CdCN₂ (cadmium cyanamide) (No. 166) | HSE06 | volume per atom: 13.3 A^3/atom [experiment: volume 13.10 Å³/atom (diffraction)]
Al₃As₂Sb (No. 119) | PBEsol | formation energy from the elements: -0.30 eV per atom
MgZnSe2 (I-42d), F on Se's site | HSE06 | transition level (1+/1-) above E_v: 2.44 eV | transition level (1+/1-) below E_c: 0.62 eV
intermetallic SrAuGa (No. 44) | r2SCAN | shear modulus: 23 GPa | Young's modulus: 61 GPa
ZnMnGeO4 (Pnma) | r2SCAN+U | mass-specific heat capacity at room temperature: 0.538 kJ/(kg K)
intermetallic La₃Mg₂In₄ (No. 12) | r2SCAN | average Bader volume of La: 26.7 Å3 | average Bader volume of Mg: 10.3 Å3 | average Bader volume of In: 39.6 Å3
intermetallic ThCu₂In (No. 225) | linear response in r2SCAN | electron-phonon coupling constant: 0.55
Sn₄Zn₂S₃Se₃ (No. 156), lattice fixed to that of Hg₄Zn₂S₃Se₃ | r2SCAN | lowest ω_opt(Γ) (< 0 if imaginary): -63.82 1/cm
Ag₈SF₆ (No. 148) | MS1 (remark: doubtful: it includes the strain energy of another functional's geometry) | formation energy from the elements: -0.75 eV per atom
Sr2Sc2O5 (C2/m), electrons | HSE06 + SOC | S (900 K, doping 1e+18 cm⁻³): -701 uV/K | S (900 K, doping 1e+19 cm⁻³): -503 uV/K | S (900 K, doping 1e+20 cm⁻³): -307 uV/K | S (900 K, doping 1e+21 cm⁻³): -130 uV/K
Rh3Te8 (R-3) | r2SCAN+rVV10 | unscreened free-electron (Drude) plasma energy: 2.42 eV | minimum unscreened plasma energy over polarizations: 1.58 eV | lowest plasmon frequency: 19.14 eV | solar-weighted absorptance of an optically thick sample: 50 % | visible transmittance T_vis at a film thickness of 10 nm: 20 % | energy width ΔE of the hyperbolic window: 0.07 eV
MnFePd3 (C2/m) | r2SCAN | principal EFG component V_zz at the Mn site: -2.20 ×10²¹ V/m² | quadrupole asymmetry parameter for manganese: 0.26 | Mn quadrupolar coupling magnitude: 17.5 MHz | highest NQR transition frequency for Mn: 5.19 MHz | principal EFG component V_zz at the Fe site: -5.67 ×10²¹ V/m² | quadrupole asymmetry parameter for iron: 0.27